Computed values

C2/m CuAl(001) on P63/mmc Pt2Si3(10-10) by r²SCAN+rVV10 -> ideal work of separation (W_sep) 2.45 J m⁻², shortest distance across the interface 2.23 angstrom, interfacial contact potential -0.52 eV
BiRbS₂ in R3̄m, No. 166 by HSE06 with spin–orbit coupling -> Seebeck coefficient at zero doping and T = 900 K -498 uV/K
Pd₄Mn₃Mg in Fmmm, No. 69 by r2SCAN meta-GGA -> DOS(E_F) 0.17 per eV per atom
Be₃ZnTe₄ in P4̄3m, No. 215, temperature: 300 by r²SCAN+rVV10 -> largest principal value of the r2SCAN BTE lattice thermal conductivity tensor at 300 K 26.07 W m⁻¹ K⁻¹, directionally averaged lattice thermal conductivity κ_l at 300 K for a monoisotopic composition (Peierls–Boltzmann equation, r2SCAN) 29.65 W m⁻¹ K⁻¹, proportion of heat-carrying phonon scattering due to four-phonon interactions in an r2SCAN BTE calculation at 300 K 8.7 %, MFP below which phonons contribute 50% of κ_lat at 300 K (r²SCAN, BTE) 150.9 nm, κ_L along a at 300 K (BTE, r2SCAN) 26.07 W m⁻¹ K⁻¹, BTE-calculated b-direction phonon thermal conductivity κ_ph at 300 K in r2SCAN 26.07 W m⁻¹ K⁻¹
TaAlO₄ in F4̄3m, No. 216 by HSE06 hybrid DFT -> frequency of the lowest Γ-point optical mode (negative values denote imaginary frequencies) 59.72 cm^-1
Sn₂Ir in Fm3̄m, No. 225 by PBEsol with spin–orbit coupling -> superconducting gap Δ 0.089 meV, London magnetic penetration depth 45 nm, ξ 1100 nm, γ (with electron-phonon mass enhancement) 4.8 mJ/(K² mol of formula units), N(E_F) for both spins 0.47 per eV per atom, plasma energy ħω_p 5.4 eV
LaKS₂ in R3̄m, No. 166 by r²SCAN+rVV10 -> K 3p electron count per atom (filled states) 6.0, occupied K 3p band centre relative to the VBM -12.36 eV, La 5d electron count per atom (filled states) 1.7, La 4f electron count per atom (filled states) 0.2, occupied La 4f band centre relative to the VBM -0.52 eV, S 3p electron count per atom (filled states) 4.9
BaTe₃ in P4̄2₁m, No. 113 by r²SCAN+rVV10 (remark: without LO-TO splitting) -> highest Γ-point phonon frequency 166 cm^-1
LiZnN in F-43m, on the r2SCAN structure by G0W0 from r²SCAN -> calculated minimum direct band gap 2.00 eV [observed: band gap = 1.91 eV (at an unstated temperature)]
FeZr₅HfAs₂ in Amm2, No. 38 by r2SCAN meta-GGA -> mass per unit volume 8.058 g cm⁻³, average nearest-neighbor distance 2.729 angstrom, unit-cell parameter a 3.567 angstrom, b-axis lattice constant 13.04 angstrom, c 7.445 angstrom, average distance between Zr and its 2 nearest neighbours 2.689 angstrom
Cd2GeI6 in R-3m by r²SCAN+rVV10 -> splitting of the top two valence bands 0.48 eV
NbLi₃O₄ in P2/c, No. 13, antisite Li on the Nb sublattice by r²SCAN with HSE06 band edges -> trap level E_t − E_v (2+/3+) 0.28 eV, trap depth E_c − E_t (2+/3+) 5.20 eV, trap level E_t − E_v (1+/2+) 0.95 eV, trap depth E_c − E_t (1+/2+) 4.53 eV, trap level E_t − E_v (0/1+) 1.15 eV, trap depth E_c − E_t (0/1+) 4.33 eV